Laboratory data

formula	unit cell volume (measured) [Å³]
LuIr2 (Fd-3m, 24 atoms per cell, diffraction)	415
ZrOS (cubic, P213, Z = 4)	185
NiH6C6S2N4 (P212121, Z = 4, 293 K, diffraction)	998
BiTePd (P213, 12 atoms per cell)	293
CeS (NaCl type, Fm-3m, 8 atoms per cell)	191
SrCuSeF (P4/nmm, Z = 2, diffraction)	146
ScN (NaCl type, Fm-3m, Z = 4, 298 K)	91
CdRh2O4 (spinel, Fd-3m, 56 atoms per cell)	677
BaFCl (E0_1 type, P4/nmm, 6 atoms per cell)	139
ZrPdGe (Pnma, 12 atoms per cell, quoted from experiment)	203
YbAsO4 (I41/amd, 24 atoms per cell, diffraction)	303
ScAg(PSe3)2 (P-31c, Z = 2, 298 K, powder X-ray diffraction)	483
TbPtIn (hexagonal ZrNiAl type (ordered Fe2P), P-62m, 9 atoms per cell, 300 K, powder X-ray diffraction)	192
Cs2As4Pd3O14 (P4/n, Z = 4, 295 K, diffraction)	1580
Fe2H3C2N3F5 (Imma, 60 atoms per cell, 296 K, diffraction)	649
ZnS (6H, P63mc, 12 atoms per cell)	237
EuPS3 (P21/c, 20 atoms per cell, diffraction)	466
Cu2ZnSnS4 (I-42m, Z = 2, single crystal, single-crystal diffraction)	321
YbH4N2 (I41/amd, Z = 4, 293 K, diffraction)	281
CaI2 (hexagonal, P-3m1, 3 atoms per cell)	122
NaMgF3 (Pnma, Z = 4, diffraction)	226
SnMo6S8 (rhombohedral, R-3, Z = 3, hexagonal axes)	829
H5C6NO3 (P21/m, 30 atoms per cell, 125 K, diffraction)	297
K4MnBr6 (K4CdCl6 type, R-3c, hexagonal axes, Z = 6, X-ray powder diffraction)	2160